crystal	space group	case	theory	remark	result	measured
RhRuCoV	Pmmm	-	r2SCAN meta-GGA	-	interband ε2 (3 eV) 26; interband ε2 (5 eV) 7.8	-
IrPtCa2F8	C2/m	-	HSE06 hybrid DFT	-	volume 14.7 Å³ per atom	-
CrPtGeO6	P42nm	-	r2SCAN meta-GGA	-	hole mass (in the ab plane) 1.4 m_e; hole mass (along c) 1.6 m_e	-
Ga2RhNiCa	I-4m2	-	r2SCAN meta-GGA	-	unscreened plasma energy of free electrons 4.62 eV; least unscreened plasma energy over polarisations 4.23 eV; lowest plasmon 13.62 eV; plasmonic quality −ε1/ε2 at 633 nm 0.33; sunlight absorbed by an opaque piece 39 %; daylight through a 10 nm film 29 %	-
ordered Mg0.75Zn0.25O	Pmmm	Al_Zn center	HSE06 hybrid DFT	-	transition level above valence band (+1/0) 4.85 eV; transition level below conduction band (+1/0) 0.03 eV	-
PtTiS4	C2/m	-	r2SCAN with spin–orbit coupling	-	valence spin splitting 0.00 meV; valence spin splitting coefficient α 0.00 eV Å; conduction spin splitting 0.00 meV; conduction spin splitting coefficient α 0.00 eV Å	-
Rb2H4TeO6	C2/c	-	HSE06 hybrid DFT	-	calculated band gap 4.78 eV	-
Fe4Pt5Au	P4/mmm	-	r2SCAN meta-GGA	-	states at the Fermi level per eV per atom of its element (Fe 3d) 0.88; states at the Fermi level per eV per atom of its element (Pt 5d) 0.28; states at the Fermi level per eV per atom of its element (Au 5d) 0.19	-
Ti3HfBa4O12	I4mm	positive charge carriers (holes)	HSE06 with spin–orbit coupling	-	Seebeck coefficient at 900 K (doping 1e+18 per cm³) 790 μV/K; Seebeck coefficient at 900 K (doping 1e+19 per cm³) 591 μV/K; Seebeck coefficient at 900 K (doping 1e+20 per cm³) 394 μV/K; Seebeck coefficient at 900 K (doping 1e+21 per cm³) 207 μV/K	-
tetragonal thallium monosulfide	I4/mcm	-	r2SCAN+rVV10	-	volume 25.9 Å³ per atom	volume 25.76 Å³/atom (diffraction)
ZnAgY4 (110) surface	P4/mmm	12.5 Å thin film	vdW-DF3-opt2	doubtful: it includes the strain energy of another functional's geometry	surface energy 1.06 J/m²	-
GaHf4O8	F-43m	-1.5% (001) biaxial strain, out-of-plane dimension fixed	BLYP	-	density of states within about 0.4 eV of the Fermi level 0.224 states/eV per atom	-
Na2PbSnCl6	R3	-	DFT (PBEsol)	-	bulk modulus 20 GPa	-
TlOsBr6	R-3m	under uniaxial strain of -0.75% in the [11-20] direction	DFT (PBEsol)	doubtful	hole mass (harmonic mean over directions) 1.180 m_e	-
NiRb3Cs3F8	R-3m	-	r2SCAN+U	-	quadrupole coupling size (Rb) 29.4 MHz; highest NQR line (Rb) 15.2 MHz; field gradient Vzz (Ni) 0.00 ×10²¹ V/m²	-
GaIn2Au4	Cmcm	-	r2SCAN meta-GGA	-	volume 22.2 Å³ per atom	-
HfTm2Cs2Te6	C2/m	-	r2SCAN+rVV10	4f levels left out	energy above hull 7 meV/atom; density 5.98 g/cm³; formation energy with spin-orbit coupling -1.434 eV/atom	-
Pd9Bi2Sb	P4/mmm	-	r2SCAN meta-GGA	-	absorption of a small sphere in water (400 to 700 nm) 14 μm²/μm³; absorption of a small sphere in water (700 to 1350 nm) 4.2 μm²/μm³	-
GaSi2Se	P-3m1	temperature: 300	r2SCAN+rVV10	-	lattice thermal conductivity in r2SCAN with dispersion forces at 300 K in the best direction 31.1 W/(m K); mean lattice thermal conductivity with one isotope of each element at 300 K by the Boltzmann equation in r2SCAN 22.73 W/(m K); share of the heat-carrying phonons' scattering that is by four-phonon collisions at 300 K by the Boltzmann equation in r2SCAN 6.8 %; free path beyond which half of the heat is carried at 300 K by the Boltzmann equation in r2SCAN 92.6 nm; lattice thermal conductivity along a at 300 K by the Boltzmann equation in r2SCAN 31.10 W/(m K); lattice thermal conductivity along b at 300 K by the Boltzmann equation in r2SCAN 31.10 W/(m K)	-
Sr2SbCl	I41/amd	-	r2SCAN+rVV10	-	field gradient Vzz (Sr) -9.75 ×10²¹ V/m²; field gradient's asymmetry (Sr) 0.77; quadrupole coupling size (Sr) 71.9 MHz; highest NQR line (Sr) 11.4 MHz; field gradient Vzz (Sb) -2.21 ×10²¹ V/m²; field gradient's asymmetry (Sb) 0.00	-
GaIn7PAs7	P1	-	r2SCANh+SOC	-	calculated widest gap near the Fermi level 0.621 eV; calculated gap between filled and empty levels 0.621 eV	-
InNi3	P63/mmc	(11-20) biaxial strain, ε = +3%	DFT (PBEsol)	-	lowest optical phonon at the zone centre (negative if imaginary) 84.83 cm⁻¹	-
SnZnBa	P4/nmm	-	r2SCAN meta-GGA	-	bulk modulus 34 GPa	-
Re3TlSe4Cl2	P-1	H_i center, growth conditions giving the lowest defect formation energy	r2SCAN+rVV10 with HSE06 band edges	-	formation energy with Fermi level at valence band top (charge +1) 0.79 eV; formation energy with Fermi level at valence band top (charge 0) 2.74 eV; formation energy with Fermi level at valence band top (charge -1) 3.45 eV	-
sodium iron trifluoride (NaFeF3)	Cmcm	-	r2SCAN+U and HSE06	-	static dielectric constant 7.5	-
Pt8Ca3As	R3m	-	r2SCAN meta-GGA	-	permittivity at 633 nm (ε1) -0.99; permittivity at 633 nm (ε2) 20	-
Nb3B3C (001) surface	Cmcm	outermost layer Nb3B3C, subsurface Nb3B3C	r2SCAN meta-GGA	-	outer atoms move out from slab middle (Nb) -0.09 Å; outer atoms move out from slab middle (B) -0.07 Å; outer atoms move out from slab middle (C) -0.04 Å	-
PtPd2TcO6	Cmmm	-	DFT (PBEsol)	-	formation energy -0.63 eV per atom	-
monoclinic Zn2V2O7(111) on top of cubic CaO(100)	-	-	r2SCAN+rVV10	-	work of separation 0.96 J/m²; shortest distance across 1.95 Å; interface dipole 1.73 eV	-
GaAgSiSe4	I-4	-	r2SCAN+rVV10	-	electron density of states mass 0.24 m_e; effective density of conduction states at 300 K 3e+18 per cm³; distance to the next conduction band 1.04 eV; hole mass 1.6 m_e; hole density of states mass 5.8 m_e; effective density of valence states at 300 K 3.5e+20 per cm³	-
CdHgMg2Se4 (110) surface	I-42m	outermost layer Mg2Se2, subsurface HgCdSe2, from the bulk band edges	r2SCAN+rVV10	-	surface ionization energy 5.97 eV	-
PdCs2PoO6	P-3m1	-	r2SCAN meta-GGA	-	electron density of states mass 2.5 m_e; effective density of conduction states at 300 K 9.9e+19 per cm³; distance to the next conduction band 0.54 eV; hole mass 5.4 m_e; hole density of states mass 9.6 m_e; effective density of valence states at 300 K 7.4e+20 per cm³	-